| compound | space group | system | expt. | theory | remark | result |
|---|---|---|---|---|---|---|
| BaPb2Te3 | P-3m1 | - | - | PBEsol | - | c13 32.64 GPa; c33 58.75 GPa; c44 37.02 GPa; polycrystalline Poisson's ratio ν (Hill average) 0.268; polycrystalline longitudinal sound velocity 3.110 km/s; transverse sound velocity vt of the polycrystalline aggregate 1.750 km/s |
| kagome-staircase nickel orthovanadate | - | - | - | r2SCAN+U shifted to the HSE06 gap | - | absorption threshold for vertical transitions at α = 1 μm⁻¹ 4.01 eV; theoretical onset energy in excess of the band gap Eg 0.11 eV; absorption threshold for vertical transitions at α = 10 μm⁻¹ 4.28 eV; linear absorption coefficient (direct transitions, 589 nm) 0.00 per μm; photovoltaic efficiency limit of a 0.5 μm film from direct optical transitions 0.0 % |
| trigonal Cu2InGaO4 (copper indium gallium oxide) | P-3m1, #164 | - | - | AMSET without the carriers' screening of phonons (r2SCAN's bands fitted to HSE06's, with spin-orbit coupling) | - | fraction of hole scattering due to polar phonons in the pure crystal at 600 K 93 %; AMSET p-type PF_best/PF_worst at 600 K and the optimal doping for the best axis 8.3; maximum p-type power factor along the best axis at 600 K from AMSET 19.9 μW/(cm K²); electrical conductivity σ computed with AMSET for 10¹⁹ cm⁻³ hole doping at 600 K 3 S/cm; μh (p = 10¹⁹ cm⁻³, 600 K, AMSET) 2 cm²/(V s) |
| o-B12C2Mg | - | p-type conduction | - | r2SCAN + spin-orbit coupling | - | (PF/τ)_max (300 K) 23 ×10¹⁰ W/(m K² s); (PF/τ)_max (600 K) 56 ×10¹⁰ W/(m K² s); (PF/τ)_max (900 K) 81 ×10¹⁰ W/(m K² s) |
| GaAsO4 | C2221 | (001) surface, ending in half a plane of Ga over O, from the bulk band edges | - | HSE06 | - | E_vac − E_VBM 9.83 eV |
| orthorhombic intermetallic LaMg2Co | Cmcm, #63 | - | - | r2SCAN | - | mean atomic volume 23.0 Å^3/atom |
| C6H18AlCl3N2 | Pnma | +1% uniaxial strain along [100] | unstrained C6H18AlCl3N2 (Pnma): volume = 10.38 Å³/atom (203 K, diffraction) | rVV10 | - | mean atomic volume 9.8 Å^3/atom |
| Ni2Ge | P63/mmc | (0001) surface, ending in half a plane of Ni over NiGe | - | r2SCAN | - | change in distance of the outermost Ni atoms from the slab midplane on relaxation -0.32 angstrom |
| tetragonal intermetallic IrPd2Zn3 | P4/mmm, #123 | - | - | r2SCAN | - | minimum Ir–Zn interatomic distance 2.59 angstrom; minimum Pd–Zn interatomic distance 2.61 angstrom |
| LaMg8Ni4 | I4/mmm | - | - | r2SCAN | - | ratio of absorption cross-section to particle volume for a small sphere suspended in water at wavelengths of 400 to 700 nm 17 μm²/μm³; ratio of absorption cross-section to particle volume for a small sphere suspended in water at wavelengths of 700 to 1350 nm 5.2 μm²/μm³ |
| tetragonal HfZr2Sb2 (hafnium zirconium antimonide) | P4/mbm, #127 | - | - | r2SCAN | - | main component Vzz of the EFG tensor at Hf -8.69 ×10²¹ V/m²; quadrupole asymmetry parameter for hafnium 0.00; modulus of the hafnium nuclear quadrupole coupling e²Qq/h 708 MHz; highest ν_NQR(Hf) 152 MHz; main component Vzz of the EFG tensor at Zr -3.59 ×10²¹ V/m²; quadrupole asymmetry parameter for zirconium 0.85 |
| monoclinic Cl4NaOV | C2, #5 | using the NaTaOCl4 cell parameters | - | r2SCAN+D3(BJ) | without LO-TO splitting | top zone-centre optical mode 936 cm⁻¹ |
| cubic intermetallic Hf6SnBi | Pm-3, #200 | - | - | r2SCAN | - | dielectric loss factor ε″ at 633 nm wavelength 19 |
| (10-11)-oriented trigonal intermetallic ScMgAu2Zn2 surface | P-3m1, #164 | terminated by half a layer of Sc over Zn | - | r2SCAN | - | isotropic part of the surface stress tensor (positive for tension) 0.9 N/m |
| cubic Fr2NaGaF6 (francium sodium gallium fluoride) | Fm-3m, #225 | - | - | LDA+SOC | without LO-TO splitting | top zone-centre optical mode 490 cm⁻¹ |
| AgTeS2 | Pmn21 | - | - | r2SCAN+D3(BJ)-ATM | - | density of states within about 0.2 eV of the Fermi energy 0.190 states/eV per atom |